Calculated properties

## fluorite-type PtGa2 (Fm-3m)
DFT-r2SCAN results
elastic modulus C44: 30.48 GPa
isotropically averaged Drude plasma energy: 8.468 eV
direction-averaged ρλ: 8.133 10⁻¹⁶ Ω m²
ν_VRH: 0.417
polycrystalline longitudinal sound velocity: 3.930 km s⁻¹
transverse wave speed cT in a polycrystalline solid: 1.480 km s⁻¹

## rhombohedral KLi2Cu3P2 (R-3m)
DFT-HSE06 results
computed minimum direct band gap: 0.89 eV

## tetragonal HfSnTiN3 (I4mm)
DFT-r2SCAN results
average volume per atom: 11.7 Å³ per atom

## tetragonal Ca2HgN2 (I4/mmm)
r²SCAN+rVV10 results
computed energy gap: 0.00 eV

## orthorhombic MnGa6 (Cmcm), on the lattice of MnAl6
DFT-PBEsol results
average nearest-neighbour interatomic distance: 2.487 angstrom
average distance from the Ga site to its 11 nearest neighbors: 2.769 angstrom

## KYO2 (P63/mmc)
r²SCAN+rVV10 results
average volume per atom: 15.8 Å³ per atom

## trigonal ZrSiC2 (P3m1)
DFT-PBE results
remark: doubtful
electron effective mass m*: 0.23 m_e

## orthorhombic MnNiCu (Imm2)
DFT-r2SCAN results
average volume per atom: 11.9 Å³ per atom

## ZrNiAl-type LaPdSn
DFT-PBE results
E_form: -0.94 eV/atom

## monoclinic BiSbBr4Cl2 (C2)
DD-r²SCANH with spin-orbit coupling results
difference between the lowest direct and fundamental band gaps (E_dir − Eg) in DD-r2SCANH: 0.03 eV

## tetragonal PtS
DFT-r2SCAN results
average volume per atom: 18.7 Å³ per atom
experiment: volume 18.36 Å³/atom (diffraction)

## rhombohedral KRuO3 (R-3)
r²SCAN+rVV10 results
crystallographic density Dx: 4.37 g/cm³
atomisation energy per atom: 4.60 eV/atom

## monoclinic Al2SbBi (Pm), Pm order with 56% unlike pairs
PBE0@PBE results
computed energy gap: 1.81 eV

## cubic Be3HgTe4 (P-43m)
DFT (LDA) results
remark: doubtful: it includes the strain energy of another functional's geometry
mixing enthalpy with respect to F-43m HgTe and F-43m BeTe: 49.68 meV atom⁻¹

## orthorhombic RbAuCrO4 (Cmcm)
DFT-HSE06 results
computed energy gap: 2.19 eV

## monoclinic ordered Cd0.75Zn0.25S0.25Se0.75 (Cm)
HSE06@PBE results
computed energy gap: 1.57 eV

## NbFeSb (F-43m)
DFT (LDA) results
average volume per atom: 16.7 Å³ per atom

## NaSn2I5 (I4/mcm)
r²SCAN+rVV10 results
magnetic moment: 0.00 μ_B/atom

## cubic ordered Ga0.75Al0.25Sb (P-43m)
HSE06@PBE results
computed energy gap: 0.96 eV

## monoclinic ordered In0.5Ga0.5N (Cm), -1.6% uniaxial strain along [100]
DFT-PBE results
average volume per atom: 13.7 Å³ per atom

## (0001) rhombohedral LiCuNb2S4 surface (R-3m)
DFT-r2SCAN results
surface energy: 0.62 J/m2

## triclinic (ClOF3)2(Cl2) (P-1)
diffusion Monte Carlo on cohesion (with LDA's fixed nodes) results
cohesive energy E_coh from diffusion quantum Monte Carlo: 1.55 eV/atom

## hexagonal MnNiGe
r²SCAN+rVV10 results
crystallographic density Dx: 8.03 g/cm³
atomisation energy per atom: 4.46 eV/atom
DOS at EF: 0.47 per eV per atom

## tetragonal GdAgMnO4 (P4/nmm)
PBE+U results
highest spin moment of any atom: 6.850 μ_B

## PbSb2O6-type CaSb2O6
r²SCAN+rVV10 results
crystallographic density Dx: 5.30 g/cm³
energy relative to the most stable decomposition products: -65 meV atom⁻¹
atomisation energy per atom: 4.90 eV/atom

## Tl2Hg3S4 (C2)
optB88-vdW results
magnetic moment: 0.00 μ_B/atom

## cubic TaWMo2 (Fm-3m)
PET-MAD-S 1.6 (machine-learned potential) results
softest optical mode frequency at q = 0 (negative if unstable): 144.4 cm-1

## orthorhombic ordered Cs0.5Na0.5NiF3 (Amm2)
DFT-HSE06 results
computed energy gap: 6.18 eV

## A15 Ti3Ir (Pm-3n)
DFT-PBEsol results
average volume per atom: 15.2 Å³ per atom
experiment: volume 15.64 Å³/atom (diffraction)

## monoclinic Na2SbAsSe4 (C2)
r²SCAN+rVV10 results
E_form: -0.69 eV/atom

## monoclinic MoReSe4 (Cm), two-dimensional crystal, 1 layer
PBE+D3(BJ) results
energy of cleavage: 0.59 J/m2

## orthorhombic ScSCl (Pmmn)
DFT-HSE06 results
computed energy gap: 3.09 eV